SiC7 (#215) was studied in GGA-PBEsol, where its mean linear thermal expansivity at 300 K equals 1.796 ppm/K, its overall Grueneisen parameter (T = 300 K) equals 0.831, its isobaric heat capacity at 300 K equals 74.448 J/(mol K) and its standard entropy at 298.15 K equals 34.648 J/(mol K).
bcc Rb was studied in GGA-PBE (remark: doubtful), where its mean linear thermal expansivity at 300 K equals 73.20 ppm/K, its overall Grueneisen parameter (T = 300 K) equals 1.308, its isobaric heat capacity at 300 K equals 27.74 J/(mol K) and its standard entropy at 298.15 K equals 75.62 J/(mol K). As measured, Rb (Im-3m) has a linear thermal expansion coefficient of 90 10⁻⁶/K (295 K), a Grüneisen parameter of 1.48 (bcc), a heat capacity of 31 J/(mol K) (298 K) and a standard entropy of 76.78 J/(mol K) (298.15 K).
ordered Sr0.5Ca0.5WO4 (#82) was studied in GGA-PBEsol, where its mean linear thermal expansivity at 300 K equals 11.70 ppm/K, its overall Grueneisen parameter (T = 300 K) equals 1.141, its isobaric heat capacity at 300 K equals 115.86 J/(mol K) and its standard entropy at 298.15 K equals 136.86 J/(mol K).
ε-HfH2 (#139) was studied in GGA-PBEsol, where its mean linear thermal expansivity at 300 K equals 5.589 ppm/K, its overall Grueneisen parameter (T = 300 K) equals 1.357, its isobaric heat capacity at 300 K equals 29.511 J/(mol K) and its standard entropy at 298.15 K equals 40.53 J/(mol K).